{"formula": "SbSe", "sg": "C2/m", "xc": "r²SCAN+rVV10", "energy above the convex hull [meV per atom]": 90, "atomisation energy per atom [eV atom⁻¹]": 2.90, "density of states at the Fermi level [per eV per atom]": 0.07, "unrenormalised electronic heat capacity coefficient [mJ/(mol K²)]": 0.36, "ρ [g/cm3]": 5.64, "formation energy with SOC [eV atom⁻¹]": -0.149}
{"formula": "Au3Ac3As4", "sg": "I-43d", "xc": "r²SCAN, quasi-harmonic to first order, at constant pressure, with the electrons' part, if any", "r2SCAN-calculated heat capacity Cp at room temperature [J/(mol K)]": 254}
{"formula": "AuCu3-type Sn3Y", "measured": "formation enthalpy -209.2 kJ/mol (calorimetry)", "xc": "r²SCAN", "energy above the convex hull [meV per atom]": 82, "atomisation energy per atom [eV atom⁻¹]": 3.87, "density of states at the Fermi level [per eV per atom]": 0.60, "unrenormalised electronic heat capacity coefficient [mJ/(mol K²)]": 5.68, "ρ [g/cm3]": 7.14, "formation energy with SOC [eV atom⁻¹]": -0.397}
{"formula": "FeTbSi", "sg": "P4/nmm", "xc": "r²SCAN", "energy above the convex hull [meV per atom]": 53, "density of states at the Fermi level [per eV per atom]": 0.77, "unrenormalised electronic heat capacity coefficient [mJ/(mol K²)]": 5.43, "ρ [g/cm3]": 7.37, "net non-4f magnetic moment [μB per formula unit]": 0.00}
{"formula": "Rb3Pa2PuTe6", "sg": "C2/m", "xc": "r²SCAN+rVV10", "energy above the convex hull [meV per atom]": 0.0, "atomisation energy per atom [eV atom⁻¹]": 4.17, "density of states at the Fermi level [per eV per atom]": 0.41, "unrenormalised electronic heat capacity coefficient [mJ/(mol K²)]": 11.5, "ρ [g/cm3]": 6.25, "formation energy with SOC [eV atom⁻¹]": -1.242}
{"formula": "Pd2W", "sg": "Immm", "case": "biaxially strained by +1% in the (001) plane", "xc": "PBEsol+DMFT", "linear specific heat coefficient γ [mJ/(mol K²)]": 4.053}
{"formula": "ZnNi2Ca2", "sg": "Immm", "xc": "r²SCAN", "energy above the convex hull [meV per atom]": 0.0, "atomisation energy per atom [eV atom⁻¹]": 3.19, "density of states at the Fermi level [per eV per atom]": 0.51, "unrenormalised electronic heat capacity coefficient [mJ/(mol K²)]": 6.05, "ρ [g/cm3]": 4.62}
{"formula": "AlTaCo2", "sg": "P4/mmm", "xc": "r²SCAN", "energy above the convex hull [meV per atom]": 133, "atomisation energy per atom [eV atom⁻¹]": 5.62, "density of states at the Fermi level [per eV per atom]": 0.36, "unrenormalised electronic heat capacity coefficient [mJ/(mol K²)]": 3.40, "ρ [g/cm3]": 10.25, "formation energy with SOC [eV atom⁻¹]": -0.370}